Y4PtPTe2 (space group P2/m) by r2SCAN+rVV10 → bulk modulus B_0 72 GPa
Sr2PtGa7 (space group P-4m2) by r2SCAN meta-GGA → ω_p 4.97 eV, √⟨v_F²⟩ 7.99 ×10⁵ m/s, electrical resistivity times electron MFP 16.8 ×10⁻¹⁶ Ω m², ω_p,min 3.36 eV, largest principal value of ω_p 5.60 eV, ρλ product along the best axis 13.5 ×10⁻¹⁶ Ω m²
YMnGe (space group Pnma) by r2SCAN meta-GGA → bare Drude plasma energy 1.15 eV, lowest bulk plasmon energy 15.31 eV, total solar absorptance of an opaque surface 52 %, fraction of daylight transmitted by a 10-nm-thick film 27 %, mean imaginary part of the interband dielectric function from 800 to 2500 nm 24
NbAl (space group Pnma) by PET-OMAD-S (machine-learned potential) → maximum zone-centre phonon frequency ω_max of the modelled cell 346.0 cm⁻¹
Y3Ga5O12 (space group Ia-3d), interstitial Na atom (Na_{i}) by r2SCAN, against HSE06's band edges → donor depth below E_c 0.82 eV, deepest defect energy level (above the VBM or below the CBM, whichever is closer) 0.82 eV
SiI4 (space group Pa-3) by DFT-LDA → calculated E_g (direct) 2.48 eV
ZnIn2TeSe3 (space group P1), missing In atom (VIn), Wyck. 1a, frac. coords. 0.49 0.52 0.0 by HSE06 hybrid DFT → trap level E_t − E_v (+1/+2) 0.21 eV, trap depth E_c − E_t (+1/+2) 1.45 eV, trap level E_t − E_v (-1/+1) 0.71 eV, trap depth E_c − E_t (-1/+1) 0.95 eV, trap level E_t − E_v (-2/-1) 1.16 eV, trap depth E_c − E_t (-2/-1) 0.50 eV
CsK2OsO4 (space group I-4m2) by r2SCAN meta-GGA → unsigned on-site spin magnetic moment (Os, w/ SOC) 0.32 Bohr magnetons
CuI (space group P3m1) by r2SCAN+rVV10 → calculated monolayer bandgap E_g 2.58 eV, calculated single-layer band gap including spin-orbit interaction 2.35 eV
Nb3GaSi (space group Cmmm) by r2SCAN meta-GGA → density of states at the Fermi energy 0.35 per eV per atom
ZnBe3Se4 (space group P-43m) by a hybrid's calculation of manganese's light (HSE06 ΔSCF on r2SCAN+U's structure, scaled to measurement) → Mn²⁺ emission energy 2.038 eV
Cu2SiTe2Se (space group Cmc21) by HSE06 + SOC → undoped thermopower at 600 K with ∇T along a -319 μV K⁻¹, undoped thermopower at 900 K with ∇T along a -206 μV K⁻¹, undoped thermopower at 600 K with ∇T along b -148 μV K⁻¹, undoped thermopower at 900 K with ∇T along b -78 μV K⁻¹, intrinsic c-axis thermopower at 600 K -215 μV K⁻¹, intrinsic c-axis thermopower at 900 K -126 μV K⁻¹
CaLaCuSi3 (space group Fmmm) by r2SCAN meta-GGA → maximum ρλ over the transport axes 41.7 ×10⁻¹⁶ Ω m²
SrNiRuGe2 (space group I-4m2), +3% biaxial (001) strain at constant perpendicular cell length by r2SCAN meta-GGA → lowest zone-center optical phonon frequency (negative if imaginary) 112.0 cm⁻¹
Rb2FeCl4 (space group I4/mmm) by r2SCAN+U+rVV10 → mean net atomic charge of Rb from Bader analysis 0.87 e, mean net atomic charge of Fe from Bader analysis 1.37 e, mean net atomic charge of Cl from Bader analysis -0.78 e
Ag2Cu2NpS4 (space group C2/m) by r2SCAN meta-GGA → energy above the convex hull 28 meV/atom, cohesive energy 4.05 eV/atom, ρ 6.81 g/cm³, E_form (SOC) -0.736 eV/atom
Zn2MnPd2O8 (space group C2/m) by r2SCAN meta-GGA → bulk modulus B_0 152 GPa
Ca2AlNbO6 (space group P21/c), T = 300 K by r2SCAN meta-GGA → lattice contribution to the thermal conductivity parallel to a 6.6 W/m-K, lattice thermal conductivity κ_l in the b direction 6.3 W/m-K, LTC along the c-axis 6.6 W/m-K
YOF (0001)/Sr2NBr (0001) by r2SCAN+rVV10 → work of interfacial separation 0.248 J m⁻², shortest interatomic distance across the interface 3.16 Å, interfacial dipole shift 0.163 eV
Cu2CdSiTeS3 (space group Cm) by r2SCANh → net magnetic moment μ 0.00 μ_B/atom
amorphous 36.1Ga2O3-44.9ZnO-19WO3 (mol%) by r2SCAN+rVV10 (remark: a learned potential made the glass) → electronic dielectric constant 3.70, total static dielectric constant 12.4
Ag2HgSnTe2S2 (space group C2), N at the Te position (NTe) by HSE06 hybrid DFT → trap level E_t − E_v (-1/0) 0.10 eV, trap depth E_c − E_t (-1/0) 0.55 eV
B (space group Pnnm), (001) surface, ending in B over B and 3 B by r2SCAN meta-GGA → calculated electronic band gap of the surface 0.81 eV
C10H6I2 (space group Cc) by r2SCAN+rVV10 shifted to the HSE06 gap → calculated absorption onset energy minus bandgap 0.07 eV, direct absorption onset at α = 10 μm⁻¹ 3.21 eV, linear absorption coefficient (direct transitions, 589 nm) 0.86 per μm, ideal solar cell efficiency η (thickness L = 0.5 μm, direct absorption) 16.7 %
IrAsS (space group Pca21) by r2SCAN meta-GGA → 5d-projected electron count per Ir site in the occupied bands 7.9, Ir 5d-band center vs. VBM (occupied states) -2.43 eV, 4s-projected electron count per As site in the occupied bands 1.6, As 4s-band center vs. VBM (occupied states) -10.73 eV, 4p-projected electron count per As site in the occupied bands 3.3, As 4p-band center vs. VBM (occupied states) -3.56 eV
YRuPd2B (space group P4/mmm) by r2SCAN meta-GGA → magnitude of C_Q(B) 0.446 MHz, highest ν_NQR(B) 0.223 MHz
karrooite (MgTi2O5) by HSE06 hybrid DFT → calculated energy gap 4.48 eV [experiment: band gap 3.6 eV (298 K)]
LuBiCl6 (space group C2) by r2SCAN+rVV10 → effective hole mass for density of states calculations 7.4 m_0, effective density of states for holes at T = 300 K 5.1e+20 cm^-3, E(VB) − E(VB−1) 0.37 eV
AgGaTeSe (space group Cc), F at the Se position (FSe), in the growth environment that most promotes this defect by r2SCAN+rVV10 with HSE06 band edges → defect formation energy ΔH_D,q (q = +1, E_F = E_V) 1.11 eV, defect formation energy ΔH_D,q (q = 0, E_F = E_V) 2.24 eV, defect formation energy ΔH_D,q (q = -1, E_F = E_V) 2.58 eV
Ag3PO4 (space group C2/c) by r2SCAN shifted to the HSE06 gap → calculated absorption onset energy minus bandgap 0.99 eV, direct absorption onset at α = 10 μm⁻¹ 3.58 eV, linear absorption coefficient (direct transitions, 589 nm) 0.00 per μm, ideal solar cell efficiency η (thickness L = 0.5 μm, direct absorption) 6.2 %
La2YAl2 (space group P4/mbm) by r2SCAN meta-GGA → color coordinate L* 76, colour parameter a* -2, CIE b* -4, chroma C* 4
Ca5Pd2Ag2 (space group Cmce) by r2SCAN meta-GGA → first-neighbor distance r(Pd–Pd) 2.75 Å, d_NN(Ca–Pd) 3.04 Å, d_NN(Ca–Ag) 3.12 Å